Calculated properties

Rb2MnTiCl6 [C2/m, #12]
functional: HSE06
computed least direct gap: 2.80 eV
density: 2.88 g/cm³

YCuW2O8 [P-1]
functional: HSE06
computed least direct gap: 2.56 eV

TlBaScBr6 [P-1, #2]
functional: HSE06
computed least direct gap: 4.18 eV

half-Heusler LiAlGe
functional: HSE06
computed least direct gap: 2.15 eV

RbSnAs [P63mc]
functional: HSE06
computed least direct gap: 0.92 eV

Cs2CuAuBr6 [I4/mmm, #139]
functional: HSE06
computed least direct gap: 0.93 eV

Ti2SnO5 [Pmmn, #59]
functional: HSE06
computed least direct gap: 3.07 eV

Be2AlCl3F4 [Fmmm]
functional: HSE06
computed least direct gap: 7.60 eV

Na2CaTiO4 [I-42m, #121]
functional: HSE06
computed least direct gap: 5.41 eV

LiSbBr4 [P2/m]
functional: HSE06+D3
computed least direct gap: 2.72 eV
computed band gap with spin-orbit coupling: 2.28 eV
density: 4.46 g/cm³
energy above competing phases: 40 meV/atom

BaMn2O4 [Ama2, #40]
functional: r2SCAN+U+rVV10
computed least direct gap: 1.96 eV

NaB2PO6 [P4_3, #78]
functional: r²SCAN
computed least direct gap: 6.76 eV

manganese phosphorus triselenide [R-3, #148]
functional: HSE06
computed least direct gap: 2.43 eV
experiment: band gap 2.29 eV (295 K, optical transmission)

NiVO3 [P-1, #2]
functional: HSE06
computed least direct gap: 2.79 eV

α-MoO3 [Pnma]
functional: HSE06
computed least direct gap: 4.27 eV
experiment: MoO3 (orthorhombic alpha-MoO3, Pnma): smallest direct gap 3.2 eV (nanostructure, diffuse reflectance spectroscopy)

Cu2P2SeS [P21]
functional: HSE06
computed least direct gap: 1.51 eV

BaThN2 [P6_3/mmc, #194]
functional: r2SCANh
computed least direct gap: 1.49 eV
computed band gap with spin-orbit coupling: 1.16 eV
density: 8.43 g/cm³
energy above competing phases: -100 meV/atom

K2PtI4 [P4/mmm, #123]
functional: HSE06
computed least direct gap: 2.31 eV

MgZnS2 [R-3m, #166]
functional: HSEsol
computed least direct gap: 2.55 eV
density: 3.86 g/cm³
energy above competing phases: 161 meV/atom

KHS [R3m]
functional: r²SCAN
computed least direct gap: 3.85 eV

As2O3 [R3m]
functional: HSE06+D3
computed least direct gap: 4.45 eV
density: 3.72 g/cm³
energy above competing phases: 81 meV/atom
experiment: As2O3 (monoclinic, P21/c): band gap 4.0 eV; As2O3 (phase not stated): density 3870 kg/m³, or 3.87 g/cm³

TlGeI2Cl [Cmc2_1, #36]
functional: HSE06
computed least direct gap: 2.90 eV

lithium cobalt silicate [I-4, #82]
functional: r2SCAN+U
computed least direct gap: 3.88 eV

Mg2BN2Br [C2/m, #12]
functional: HSE06
computed least direct gap: 4.67 eV